First-principles data

Compound	Space group	System	Method	Remark	Highest phonon wavenumber at q = 0 (without LO–TO splitting) [cm⁻¹]	experimental value
cubic HfAg₂Zn	No. 225	-	PBEsol	without LO-TO splitting	154	-
NaAgO2	Cmcm	-	SevenNet-l3i5 (machine-learned potential)	without LO-TO splitting	578	-
tetragonal Sc₄NiCu₃	No. 123	-	PBEsol	without LO-TO splitting	256	-
CdGa2GeAs4	I-42m	-	r2SCAN	without LO-TO splitting	269	-
triclinic Ga₂Al₂TeS₃Se₂	No. 1	-	r2SCAN	without LO-TO splitting	487	-
rhombohedral BaPdLiIn	No. 160	-	PET-MAD-S 1.6 (machine-learned potential)	without LO-TO splitting	384	-
scheelite-type ScVO4	I41/a	+2% biaxial strain in the (110) plane	r2SCAN	without LO-TO splitting	853	unstrained ScVO4 (I41/a): highest zone-centre phonon 826.1 cm⁻¹ (powder, Raman)
monoclinic Ag₂HgGeS₃Se	No. 8	-	PBEsol	without LO-TO splitting	358	-
tetragonal SrAg₆Si₂	No. 123	-	PBEsol	without LO-TO splitting	379	-
Bi4As2Se3S	Cm	-	r2SCAN	without LO-TO splitting	282	-
tetragonal ScPdCuGe₂	No. 119	(001) in-plane biaxial strain of -2.4%	HSE06	without LO-TO splitting	311	-
trigonal Zr₂Nb₂CN	No. 156	same cell size and shape as Ta₂Nb₂CN	r2SCAN	without LO-TO splitting	634	-
cubic Ba₂HfFeO₆	No. 225	-	r2SCAN	without LO-TO splitting	723	-
tetragonal SbTe₃	No. 123	-	r2SCAN	without LO-TO splitting	150	-
Cs3Ta2BiO9	P-3m1	-	PBEsol	without LO-TO splitting	744	-
tetragonal CaPdNiP₂	No. 119	+3.6% uniaxial strain parallel to [001]	PET-OMat-S (machine-learned potential)	without LO-TO splitting	343	-
cubic Ba₂AgSb	No. 225	-	r2SCAN+rVV10	without LO-TO splitting	97	-
polar lithium osmate	-	-	r2SCAN	without LO-TO splitting	778	-
trigonal Al₆PAs₃Sb₂	No. 156	-	PBEsol	without LO-TO splitting	428	-
hexagonal PuIr₃B₂	No. 191	-	PBEsol	without LO-TO splitting	654	-
tetragonal lutetium pyrosilicate	No. 96	-	r2SCAN	without LO-TO splitting	1056	-
tetragonal YCu₂Ge₂	No. 139	-	r2SCAN	without LO-TO splitting	265	-
Na2H11PO8	Pmn21	-1.5% uniaxial strain along [100]	r2SCAN+D3(BJ)	without LO-TO splitting	3593	-
MnB2	P63/mmc	-	r2SCAN	without LO-TO splitting	982	-
monoclinic C₁₀H₁₀Cl₄N₂Pt	No. 12	under 1 GPa pressure	r2SCAN+D3(BJ)	without LO-TO splitting	3257	-
orthorhombic BaSrZn₃O₅	No. 38	-	SevenNet-0 (machine-learned potential)	without LO-TO splitting	552	-
rhombohedral KAg₂Cu₃P₂	No. 166	-	PET-OMAD-S (machine-learned potential)	without LO-TO splitting	393	-
rhombohedral Ba₃TiS₄O	No. 160	-	PBEsol	without LO-TO splitting	762	-
HgZn3S4	P3m1	-2% biaxial strain in the (0001) plane	PBEsol	without LO-TO splitting	347	-
Ta2Nb3W	R-3m	-	r2SCAN	without LO-TO splitting	358	-
hexagonal Hf₂TiMnAl₃	No. 183	-	r2SCAN	doubtful; without LO-TO splitting	476	-
Cu2Al3	I4/mmm	-	r2SCAN	without LO-TO splitting	277	-